{"compound": "Ba2Al3GaO8", "space_group": "P3", "method": "SG4", "volume [Å³/atom]": 15.0}
{"compound": "Bi1 O7 Pr3", "space_group": "Cmcm", "method": "DFT (r2SCAN)", "hole effective mass along [100] [mₑ]": 0.94, "hole mass along the b-axis [mₑ]": 3.3, "c-axis hole mass mh,c [mₑ]": 7.6}
{"compound": "Ni1 Ru1 Sb2 Ti2", "space_group": "I4̄2d", "method": "DFT (r2SCAN)", "Fröhlich α (electrons)": 0.332, "polaron binding energy for electrons [meV]": 12, "electron polaron effective mass [mₑ]": 1.1, "αh": 0.289, "hole polaron binding energy [meV]": 10, "hole effective mass including the polaron correction [mₑ]": 0.82}
{"compound": "Zr2NiPd", "space_group": "Amm2", "method": "DFT (r2SCAN)", "Pd NQCC (absolute value) [MHz]": 176, "highest pure quadrupole resonance frequency of palladium [MHz]": 51.4}
{"compound": "Ag2 F6 Zr1", "space_group": "P4₂/mnm", "system": "(001) facet, Ag-terminated, with 2 F beneath, from the bulk band edges", "method": "hybrid DFT (HSE06)", "surface IP [eV]": 6.85}
{"compound": "V2Se3", "space_group": "P-1", "method": "DFT (r2SCAN)", "number of 3d electrons per vanadium atom in filled states": 3.7, "DOS-weighted average of E − E_VBM over occupied V 3d states [eV]": -1.91, "number of 4p electrons per selenium atom in filled states": 4.6, "DOS-weighted average of E − E_VBM over occupied Se 4p states [eV]": -3.27}
{"compound": "CaMgZnAl", "space_group": "F-43m", "system": "at 3 GPa", "method": "DFT-PBEsol", "density of states within about 0.2 eV of the Fermi energy [states/eV per atom]": 0.292, "average vF [10⁵ m/s]": 9.307}
{"compound": "Sc2Mg3Pt4", "space_group": "C2/m", "method": "DFT (r2SCAN)", "width of the hyperbolic frequency range [eV]": 0.00, "mean imaginary dielectric constant ε₂ due to interband transitions at wavelengths of 800 to 2500 nm": 49}
{"compound": "Ag2 Ba5 F12", "space_group": "C2/m", "method": "DFT (r2SCAN)", "shortest Ag–F distance [angstrom]": 2.36, "shortest Ba–F distance [angstrom]": 2.51}
{"compound": "Hg0.125Cd0.875S0.125Te0.875/Zn0.0625Cd0.9375Se0.125Te0.875 on CdTe(110)", "method": "HSE06 + spin-orbit coupling", "conduction-band offset (Zn₀.₀₆₂₅Cd₀.₉₃₇₅Se₀.₁₂₅Te₀.₈₇₅ minus Hg₀.₁₂₅Cd₀.₈₇₅S₀.₁₂₅Te₀.₈₇₅) [eV]": 0.202, "valence-band offset (Hg₀.₁₂₅Cd₀.₈₇₅S₀.₁₂₅Te₀.₈₇₅ minus Zn₀.₀₆₂₅Cd₀.₉₃₇₅Se₀.₁₂₅Te₀.₈₇₅) [eV]": 0.056, "calculated band gap Eg of Hg₀.₁₂₅Cd₀.₈₇₅S₀.₁₂₅Te₀.₈₇₅ [eV]": 0.851, "calculated band gap Eg of Zn₀.₀₆₂₅Cd₀.₉₃₇₅Se₀.₁₂₅Te₀.₈₇₅ [eV]": 1.109}
{"compound": "Hg4LaCd", "space_group": "P4/mmm", "method": "OFR2", "density of states within about 0.2 eV of the Fermi energy [states/eV per atom]": 0.591}
{"compound": "MgO2", "space_group": "Pa-3", "system": "electrons", "method": "HSE06 + spin-orbit coupling", "thermopower at 300 K for a doping level of 1e+18 cm⁻³ [uV/K]": -809, "thermopower at 300 K for a doping level of 1e+19 cm⁻³ [uV/K]": -611, "thermopower at 300 K for a doping level of 1e+20 cm⁻³ [uV/K]": -413, "thermopower at 300 K for a doping level of 1e+21 cm⁻³ [uV/K]": -219}
{"compound": "Ga1 Na6 P3", "space_group": "P1̄", "method": "DFT (r2SCAN)", "number of 4s electrons per gallium atom in filled states": 1.1, "DOS-weighted average of E − E_VBM over occupied Ga 4s states [eV]": -6.69, "number of 4p electrons per gallium atom in filled states": 2.0, "number of 3p electrons per phosphorus atom in filled states": 4.5, "DOS-weighted average of E − E_VBM over occupied P 3p states [eV]": -1.14}
{"compound": "Al1 Co8", "space_group": "I4/mmm", "system": "(001) facet, thickness t = 5.2 Å", "method": "hybrid DFT (HSE06)", "remark": "doubtful: the cells may be in different spin or electronic states, so their differences needn't come from the stated change", "magnetic moment per atom [μ_B/atom]": 1.59}
{"compound": "Ba1 Mo1 O8 P2", "space_group": "C2/m", "method": "r2SCAN+U", "Bader partial charge averaged over Ba sites [e]": 1.72, "Bader partial charge averaged over Mo sites [e]": 2.51, "Bader partial charge averaged over P sites [e]": 3.88, "Bader partial charge averaged over O sites [e]": -1.50}
{"compound": "C14 ErMg₂", "system": "(0001) facet, terminated by half a layer of Mg, with Er beneath", "method": "DFT (r2SCAN)", "electron work function [eV]": 3.64}
{"compound": "Ge1 In1 Y3", "space_group": "Fmm2", "method": "DFT (r2SCAN)", "DOS at EF [per eV per atom]": 0.60}
{"compound": "monolayer BiOI on W(110)", "method": "r2SCAN+rVV10 with HSE06 band edges", "remark": "this method failed a lab check: a barrier's change between two contacts, against spectra", "p-type SBH [eV]": 2.63}
{"compound": "Ba6 Se1 Te5", "space_group": "C2/m", "system": "T/K = 300", "method": "r2SCAN+rVV10", "median phonon MFP for thermal transport [nm]": 31, "median group velocity vg of the heat carriers [km/s]": 1.6, "median τph (heat carriers) [ps]": 17}
{"compound": "trirutile MgTa₂O₆", "system": "(001) biaxial strain, ε∥ = +3%, ε⊥ = 0", "method": "DFT (r2SCAN)", "calculated Eg^dir [eV]": 3.204, "expt.": "MgTa2O6 (P42/mnm): optical gap 4.28 eV (at an unstated temperature, from the absorption edge in transmission, on a single crystal)"}
{"compound": "Nd1 O4 P1", "space_group": "P6₂22", "method": "DFT (r2SCAN)", "number of 5d electrons per neodymium atom in filled states": 1.1, "DOS-weighted average of E − E_VBM over occupied Nd 5d states [eV]": -3.02, "number of 3p electrons per phosphorus atom in filled states": 1.0, "DOS-weighted average of E − E_VBM over occupied P 3p states [eV]": -4.71, "number of 2p electrons per oxygen atom in filled states": 5.0, "DOS-weighted average of E − E_VBM over occupied O 2p states [eV]": -2.39}
{"compound": "Br2 Hf1 I4 Rb2", "space_group": "I4/mmm", "method": "r2SCAN+rVV10", "rubidium electric field gradient (Vzz) [×10²¹ V/m²]": -0.30, "(Vxx − Vyy)/Vzz at the Rb site": 0.00, "Rb NQCC (absolute value) [MHz]": 0.979, "highest pure quadrupole resonance frequency of rubidium [MHz]": 0.489, "hafnium electric field gradient (Vzz) [×10²¹ V/m²]": -15.5, "(Vxx − Vyy)/Vzz at the Hf site": 0.00}
{"compound": "Ir2 Mg2 Ti1 V1 Zn2", "space_group": "P4̄m2", "method": "hybrid DFT (HSE06)", "elastic tensor component C33 [GPa]": 193.7, "elastic tensor component C44 [GPa]": 53.87, "Poisson's ratio (Voigt–Reuss–Hill average)": 0.379, "speed of sound (longitudinal, polycrystalline) [km/s]": 4.739, "polycrystalline transverse sound velocity [km/s]": 2.096, "elastic-constant Debye temperature TD [K]": 287.7}
{"compound": "Al1 Co1 Hf4", "space_group": "I422", "method": "DFT (r2SCAN)", "lowest optical phonon frequency at Γ (imaginary shown as negative) [1/cm]": -51.80}
{"compound": "B4 Ca1 S7", "space_group": "Pmn2₁", "system": "S vacancy, 4b (0.12 0.33 0.47), allowed μi giving the lowest defect E_form", "method": "r2SCAN with HSE06 band edges", "remark": "further charges may be stable", "formation energy with the Fermi level at midgap [eV]": 2.43}
{"compound": "Cs4Pm3YS8", "space_group": "R-3m", "method": "r2SCAN+rVV10 shifted to the HSE06 gap", "long-wavelength refractive index": 2.18, "electronic dielectric constant": 4.75, "real part of the complex refractive index at 589 nm": 2.29, "Δn(λ → ∞)": 0.068, "refractive-index anisotropy at 589 nm": 0.087, "νd": 14}
{"compound": "Bi2 O2 Se1", "space_group": "I4/mmm", "system": "(001) facet", "method": "DFT (r2SCAN)", "remark": "may be polar", "surface energy [J/m2]": 1.49}
{"compound": "D024 ZrPd₃", "system": "dilute Mo impurity", "method": "DFT (r2SCAN)", "remark": "it replaces Zr; with a chemical potential of -2.91 eV for the replaced atom", "enthalpy of dissolution of the solute from its elemental form [eV]": 0.84}
{"compound": "Al5 Mn1 Rh6", "space_group": "Cmmm", "method": "r2SCAN + spin-orbit coupling", "MAE/V [MJ/m³]": 0.051, "E_MAE [meV per magnetic atom]": 0.051, "anisotropy field [T]": 0.38, "magnetic hardness parameter κ": 0.74, "theoretical limit of the magnetic energy product (BH)_max [kJ/m³]": 23, "μ₀M_spin [T]": 0.34}
{"compound": "Sc2 Zn1 Zr2", "space_group": "I4/mmm", "method": "DFT (r2SCAN)", "electron population outside the atomic regions per formula unit": 0.03}
{"compound": "Al4 Cu1 Si1", "space_group": "I4₁/amd", "method": "SevenNet-0 (machine-learned potential)", "lowest optical phonon frequency at Γ (imaginary shown as negative) [1/cm]": 104.7}
{"compound": "MgTeO₃·6H₂O", "space_group": "R3", "method": "r2SCAN+rVV10", "E_hull [meV atom⁻¹]": 0.0, "cohesive energy Ec [eV/atom]": 3.79, "theoretical density [g/cm^3]": 2.53, "E_form (SOC) [eV/atom]": -1.266}